formula & symmetry & theory & result & measured \\
\hline
Sb2Ta5V & P-4m2 & r²SCAN & E_hull 25 meV atom⁻¹; cohesive energy 6.35 eV atom⁻¹; total density of states (TDOS) at EF 0.33 per eV per atom; Sommerfeld constant without mass enhancement 6.16 mJ/(mol K²); crystallographic density Dx 14 g/cc; DFT+SOC formation energy -0.163 eV atom⁻¹ & - \\
Cu5Ga2Mn & P4/mmm & r²SCAN & E_hull 34 meV atom⁻¹; cohesive energy 3.65 eV atom⁻¹; total density of states (TDOS) at EF 0.24 per eV per atom; Sommerfeld constant without mass enhancement 4.48 mJ/(mol K²); crystallographic density Dx 8.45 g/cc & - \\
Ba4Sb2O & I4mm & r2SCAN+rVV10 & phonon entropy at 50 K 65.8 J/(mol K); phonon entropy at 100 K 151.2 J/(mol K); phonon entropy at 200 K 258.3 J/(mol K); phonon entropy at 298 K 324.8 J/(mol K); phonon entropy at 600 K 445.2 J/(mol K); phonon entropy at 1000 K 534.1 J/(mol K) & - \\
Ba2RhSe6Zn & Fm-3m & PBEsol+DMFT & electronic heat capacity coefficient 42.57 mJ/(mol K²) & - \\
Ca2Zn & I4/mmm & r²SCAN & E_hull 0.0 meV atom⁻¹; cohesive energy 2.05 eV atom⁻¹; total density of states (TDOS) at EF 0.82 per eV per atom; Sommerfeld constant without mass enhancement 5.79 mJ/(mol K²); crystallographic density Dx 2.66 g/cc & - \\
BCaNi4 & P6/mmm & r²SCAN & phonon entropy at 50 K 10.8 J/(mol K); phonon entropy at 100 K 43.8 J/(mol K); phonon entropy at 200 K 109.8 J/(mol K); phonon entropy at 298 K 159.0 J/(mol K); phonon entropy at 600 K 255.6 J/(mol K); phonon entropy at 1000 K 330.0 J/(mol K) & - \\
NaO3RbTi & C2/c & r²SCAN & constant-volume heat capacity at 50 K 27.0 J/(mol K); constant-volume heat capacity at 100 K 60.0 J/(mol K); constant-volume heat capacity at 200 K 100.2 J/(mol K); constant-volume heat capacity at 298 K 120.0 J/(mol K); constant-volume heat capacity at 600 K 140.4 J/(mol K); constant-volume heat capacity at 1000 K 146.4 J/(mol K) & - \\
LaTaO4 & C2/c & first-order quasi-harmonic phonons in HSE06 (with r2SCAN's k-mesh correction) & HSE06 direction-averaged linear CTE at room temperature 10.4 ×10⁻⁶ K⁻¹; HSE06 Grüneisen parameter γ at room temperature 1.74; HSE06-calculated thermal pressure slope αV·KT at room temperature 4.04 MPa/K; KR (300 K, HSE06) 121.9 GPa; specific heat at constant pressure at room temperature calculated with HSE06 118.2 J/(mol K); HSE06 volume at room temperature including vibrational effects 13.92 Å³ per atom & LaTaO4 (Cmc21): volume = 13.63 Å³/atom (diffraction); LaTaO4 (layered perovskite): linear thermal expansion coefficient = 5.33 10⁻⁶/K (dilatometry) \\